Computed values

Q: What does DFT (r2SCAN) give for Hf₆In₂Ir in P-62m (remark: metallic, and in good metals electrons carry most of the heat)?
A: The Pugh ratio (K/G) is 2.22, the vl is 3.91 km/s, the transverse speed of sound is 2.07 km/s, the mean sound speed is 2.32 km/s, the θD is 249 K and the theoretical minimum κL is 0.58 W/m-K.

Q: What does DFT (r2SCAN) give for Ba₂SrZn₆ in P6/mmm (remark: metallic, and in good metals electrons carry most of the heat)?
A: The Pugh ratio (K/G) is 2.86, the vl is 3.11 km/s, the transverse speed of sound is 1.52 km/s, the mean sound speed is 1.71 km/s, the θD is 169 K and the theoretical minimum κL is 0.38 W/m-K.

Q: What does r²SCAN+U give for CrNb₃O₁₂Sr₄ in Im-3m (remark: metallic, and in good metals electrons carry most of the heat)?
A: The Pugh ratio (K/G) is 1.90, the vl is 7.40 km/s, the transverse speed of sound is 4.12 km/s, the mean sound speed is 4.58 km/s, the θD is 584 K and the theoretical minimum κL is 1.6 W/m-K.

In the lab, InN (P63mc) shows a Debye temperature of 660 K (298 K).
Task: estimate the DFT (r2SCAN) result for indium nitride in F-43m.
Answer: Pugh ratio (K/G) 2.54, vl 5.57 km/s, transverse speed of sound 2.83 km/s, mean sound speed 3.17 km/s, θD 378 K and theoretical minimum κL 1.0 W/m-K

Q: What does DFT (r2SCAN) give for Y2MoCrC3 in Cm (remark: metallic, and in good metals electrons carry most of the heat)?
A: The Pugh ratio (K/G) is 2.00, the vl is 6.46 km/s, the transverse speed of sound is 3.54 km/s, the mean sound speed is 3.95 km/s, the θD is 485 K and the theoretical minimum κL is 1.3 W/m-K.

Q: What does DFT (r2SCAN) give for Al₃Mn₂Pd in P4/mmm (remark: metallic, and in good metals electrons carry most of the heat)?
A: The Pugh ratio (K/G) is 1.50, the vl is 5.78 km/s, the transverse speed of sound is 3.44 km/s, the mean sound speed is 3.80 km/s, the θD is 470 K and the theoretical minimum κL is 1.2 W/m-K.

Q: What does r²SCAN+rVV10 give for C₁₃H₇CdNO₅ in P-1?
A: The Pugh ratio (K/G) is 2.48, the vl is 4.16 km/s, the transverse speed of sound is 2.13 km/s, the mean sound speed is 2.39 km/s, the θD is 331 K and the theoretical minimum κL is 1.0 W/m-K.

Task: estimate the DFT (r2SCAN) result for Ti5Ru4Al in P4/mmm (remark: metallic, and in good metals electrons carry most of the heat).
Answer: Pugh ratio (K/G) 1.97, vl 6.61 km/s, transverse speed of sound 3.64 km/s, mean sound speed 4.06 km/s, θD 493 K and theoretical minimum κL 1.3 W/m-K

Task: estimate the DFT (r2SCAN) result for Sc4RuIr2Sn in R-3m (remark: metallic, and in good metals electrons carry most of the heat).
Answer: Pugh ratio (K/G) 2.45, vl 4.84 km/s, transverse speed of sound 2.49 km/s, mean sound speed 2.79 km/s, θD 318 K and theoretical minimum κL 0.80 W/m-K

Task: estimate the DFT (r2SCAN) result for Mo3Mn in Pm-3n (remark: metallic, and in good metals electrons carry most of the heat).
Answer: Pugh ratio (K/G) 2.03, vl 6.25 km/s, transverse speed of sound 3.41 km/s, mean sound speed 3.80 km/s, θD 459 K and theoretical minimum κL 1.2 W/m-K

Task: estimate the r²SCAN+rVV10 result for C₁₀H₁₀N₂O₃ in P-1.
Answer: Pugh ratio (K/G) 2.54, vl 4.54 km/s, transverse speed of sound 2.31 km/s, mean sound speed 2.59 km/s, θD 379 K and theoretical minimum κL 1.2 W/m-K

Task: estimate the DFT (r2SCAN) result for Pd2Pt2P in Ccc2 (remark: metallic, and in good metals electrons carry most of the heat).
Answer: Pugh ratio (K/G) 5.55, vl 4.11 km/s, transverse speed of sound 1.57 km/s, mean sound speed 1.78 km/s, θD 216 K and theoretical minimum κL 0.67 W/m-K

Task: estimate the DFT (r2SCAN) result for AgPS in Pnma.
Answer: Pugh ratio (K/G) 3.17, vl 4.35 km/s, transverse speed of sound 2.05 km/s, mean sound speed 2.31 km/s, θD 250 K and theoretical minimum κL 0.62 W/m-K

Q: What does DFT (r2SCAN) give for Ti4WIr5 in P4/mmm (remark: metallic, and in good metals electrons carry most of the heat)?
A: The Pugh ratio (K/G) is 2.59, the vl is 5.19 km/s, the transverse speed of sound is 2.62 km/s, the mean sound speed is 2.94 km/s, the θD is 356 K and the theoretical minimum κL is 0.96 W/m-K.

Q: What does DFT (r2SCAN) give for Mn2Al in I4/mmm (remark: metallic, and in good metals electrons carry most of the heat)?
A: The Pugh ratio (K/G) is 1.14, the vl is 5.80 km/s, the transverse speed of sound is 3.69 km/s, the mean sound speed is 4.06 km/s, the θD is 507 K and the theoretical minimum κL is 1.3 W/m-K.

Q: What does DFT (r2SCAN) give for LaYMg2 in P4/mmm (remark: metallic, and in good metals electrons carry most of the heat)?
A: The Pugh ratio (K/G) is 1.72, the vl is 4.15 km/s, the transverse speed of sound is 2.38 km/s, the mean sound speed is 2.64 km/s, the θD is 254 K and the theoretical minimum κL is 0.52 W/m-K.

Task: estimate the DFT (r2SCAN) result for GeIr₂Ti in I4/mmm (remark: metallic, and in good metals electrons carry most of the heat).
Answer: Pugh ratio (K/G) 4.18, vl 4.80 km/s, transverse speed of sound 2.04 km/s, mean sound speed 2.31 km/s, θD 283 K and theoretical minimum κL 0.84 W/m-K

Q: What does DFT (r2SCAN) give for bismuth zinc oxyborate in Pba2?
A: The Pugh ratio (K/G) is 2.10, the vl is 4.90 km/s, the transverse speed of sound is 2.65 km/s, the mean sound speed is 2.96 km/s, the θD is 382 K and the theoretical minimum κL is 1.1 W/m-K.

Q: What does DFT (r2SCAN) give for F₆SnSr in Fm-3m?
A: The Pugh ratio (K/G) is 2.70, the vl is 4.95 km/s, the transverse speed of sound is 2.46 km/s, the mean sound speed is 2.76 km/s, the θD is 298 K and the theoretical minimum κL is 0.72 W/m-K.

Task: estimate the DFT (r2SCAN) result for AlCrV₂ in P4/mmm (remark: metallic, and in good metals electrons carry most of the heat).
Answer: Pugh ratio (K/G) 1.33, vl 6.65 km/s, transverse speed of sound 4.07 km/s, mean sound speed 4.50 km/s, θD 558 K and theoretical minimum κL 1.4 W/m-K

Task: estimate the DFT (r2SCAN) result for InPd₇Sn₂ in I4/mmm (remark: metallic, and in good metals electrons carry most of the heat).
Answer: Pugh ratio (K/G) 3.96, vl 4.27 km/s, transverse speed of sound 1.86 km/s, mean sound speed 2.10 km/s, θD 239 K and theoretical minimum κL 0.65 W/m-K

Q: What does DFT (r2SCAN) give for CFeMn₂Ta in P4/mmm (remark: metallic, and in good metals electrons carry most of the heat)?
A: The Pugh ratio (K/G) is 1.55, the vl is 6.21 km/s, the transverse speed of sound is 3.66 km/s, the mean sound speed is 4.06 km/s, the θD is 540 K and the theoretical minimum κL is 1.5 W/m-K.

Q: What does DFT (r2SCAN) give for Ca2In8Al in P4/mmm (remark: metallic, and in good metals electrons carry most of the heat)?
A: The Pugh ratio (K/G) is 3.09, the vl is 3.22 km/s, the transverse speed of sound is 1.53 km/s, the mean sound speed is 1.72 km/s, the θD is 173 K and the theoretical minimum κL is 0.40 W/m-K.

Task: estimate the DFT (r2SCAN) result for GaMgSm in P-62m (remark: metallic, and in good metals electrons carry most of the heat).
Answer: Pugh ratio (K/G) 1.29, vl 4.67 km/s, transverse speed of sound 2.88 km/s, mean sound speed 3.18 km/s, θD 331 K and theoretical minimum κL 0.71 W/m-K

Q: What does DFT (r2SCAN) give for Cu₆La₄MnS₁₀ in P-1?
A: The Pugh ratio (K/G) is 2.12, the vl is 4.91 km/s, the transverse speed of sound is 2.65 km/s, the mean sound speed is 2.95 km/s, the θD is 327 K and the theoretical minimum κL is 0.79 W/m-K.

Experimentally, Ca(OH)2 (P-3m1) has a longitudinal speed of sound of 5.15 km/s (single crystal, Brillouin scattering) and a transverse speed of sound of 3.08 km/s (single crystal, Brillouin scattering).
Q: What does DFT (r2SCAN) give for Ca(OH)2 in C2/c?
A: The Pugh ratio (K/G) is 1.84, the vl is 6.15 km/s, the transverse speed of sound is 3.45 km/s, the mean sound speed is 3.84 km/s, the θD is 537 K and the theoretical minimum κL is 1.6 W/m-K.

Task: estimate the DFT (r2SCAN) result for IrSeSi in P2₁/c.
Answer: Pugh ratio (K/G) 1.65, vl 5.45 km/s, transverse speed of sound 3.16 km/s, mean sound speed 3.50 km/s, θD 403 K and theoretical minimum κL 0.98 W/m-K

Task: estimate the DFT (r2SCAN) result for Mg₃Si₂Sr in C2/m (remark: metallic, and in good metals electrons carry most of the heat).
Answer: Pugh ratio (K/G) 1.46, vl 6.09 km/s, transverse speed of sound 3.65 km/s, mean sound speed 4.04 km/s, θD 424 K and theoretical minimum κL 0.93 W/m-K

Q: What does r²SCAN+rVV10 give for KC₆O₃NH₂Cl₂ in P-1?
A: The Pugh ratio (K/G) is 2.34, the vl is 3.12 km/s, the transverse speed of sound is 1.63 km/s, the mean sound speed is 1.82 km/s, the θD is 227 K and the theoretical minimum κL is 0.62 W/m-K.

Q: What does r²SCAN+rVV10 give for Y6BiSb3Se2 in C2/m (remark: metallic, and in good metals electrons carry most of the heat)?
A: The Pugh ratio (K/G) is 1.61, the vl is 4.49 km/s, the transverse speed of sound is 2.62 km/s, the mean sound speed is 2.91 km/s, the θD is 285 K and the theoretical minimum κL is 0.59 W/m-K.

Q: What does r²SCAN+U give for mullite-type BiMn₂O₅?
A: The Pugh ratio (K/G) is 2.02, the vl is 5.84 km/s, the transverse speed of sound is 3.19 km/s, the mean sound speed is 3.56 km/s, the θD is 467 K and the theoretical minimum κL is 1.3 W/m-K.

Q: What does DFT (r2SCAN) give for BaPd₂Sn in P6₃/mmc (remark: metallic, and in good metals electrons carry most of the heat)?
A: The Pugh ratio (K/G) is 2.50, the vl is 3.48 km/s, the transverse speed of sound is 1.78 km/s, the mean sound speed is 1.99 km/s, the θD is 200 K and the theoretical minimum κL is 0.45 W/m-K.